When HfV(PO4)3 in R3c is calculated with r2SCAN with spin–orbit coupling, the bandgap (r2SCAN, SOC included) is 1.64 eV.
We ran r2SCAN with spin–orbit coupling on C18H16N2O4 in P-1 and found that its bandgap (r2SCAN, SOC included) is 2.72 eV.
When CoSnS in P21/c is calculated with r2SCAN with spin–orbit coupling, the bandgap (r2SCAN, SOC included) is 0.21 eV.
We ran r2SCAN with spin–orbit coupling on LaCu3S3 in P-31m and found that its bandgap (r2SCAN, SOC included) is 1.42 eV.
We ran r2SCAN with spin–orbit coupling on trigonal Bi2Ge2Te5 and found that its bandgap (r2SCAN, SOC included) is 0.00 eV.
We ran r2SCAN with spin–orbit coupling on SrCuScTe2Se in Cmcm and found that its bandgap (r2SCAN, SOC included) is 0.43 eV.
We ran r2SCAN with spin–orbit coupling on KCo5S8 in C2/m and found that its bandgap (r2SCAN, SOC included) is 0.49 eV.
We ran r2SCAN with spin–orbit coupling on germanium dibromide in Cmce and found that its bandgap (r2SCAN, SOC included) is 2.36 eV.
When pyrochlore yttrium zirconate is calculated with r2SCAN with spin–orbit coupling, the bandgap (r2SCAN, SOC included) is 3.40 eV.
We ran r2SCAN with spin–orbit coupling on NaCeCuTe3 in Cmcm and found that its bandgap (r2SCAN, SOC included) is 0.44 eV.
We ran r2SCAN with spin–orbit coupling on Ca3TeS2 in P-3m1 and found that its bandgap (r2SCAN, SOC included) is 1.33 eV.
When CsTl2NbSe4 in I222 is calculated with r2SCAN with spin–orbit coupling, the bandgap (r2SCAN, SOC included) is 0.00 eV.
We ran r2SCAN with spin–orbit coupling on C16H16N2O4Se in C2/c and found that its bandgap (r2SCAN, SOC included) is 1.90 eV.
When (H3O)4(SO4)2·9H2O in Cm is calculated with r2SCAN with spin–orbit coupling, the bandgap (r2SCAN, SOC included) is 6.02 eV.
We ran r2SCAN with spin–orbit coupling on CsHg2F5 in Immm and found that its bandgap (r2SCAN, SOC included) is 1.85 eV.
We ran r2SCAN with spin–orbit coupling on Na6CdSi2 in C2/m and found that its bandgap (r2SCAN, SOC included) is 0.12 eV.
When Cs(NH3)NH2 in Pnma is calculated with r2SCAN with spin–orbit coupling, the bandgap (r2SCAN, SOC included) is 3.14 eV.
We ran r2SCAN with spin–orbit coupling on SrCu2SiS4 in I222 and found that its bandgap (r2SCAN, SOC included) is 1.12 eV. Experimentally, SrCu2SiS4 (P3121) has a band gap of 3.04 eV (powder, 295 K, diffuse reflectance).
We ran r2SCAN with spin–orbit coupling on RbK2H3 in P-3m1 and found that its bandgap (r2SCAN, SOC included) is 3.63 eV.
We ran r2SCAN with spin–orbit coupling on C7H13NO2S2 in P21 and found that its bandgap (r2SCAN, SOC included) is 4.34 eV.
We ran r2SCAN with spin–orbit coupling on zinc carbonate in Pnma and found that its bandgap (r2SCAN, SOC included) is 4.50 eV.
We ran r2SCAN with spin–orbit coupling on sodium aluminum sulfate in C2/m and found that its bandgap (r2SCAN, SOC included) is 6.60 eV.
When LiAuGa2Te4 in I-4 is calculated with r2SCAN with spin–orbit coupling, the bandgap (r2SCAN, SOC included) is 0.87 eV.
We ran r2SCAN with spin–orbit coupling on Cs3KAg2Sb2 in Pm and found that its bandgap (r2SCAN, SOC included) is 1.33 eV.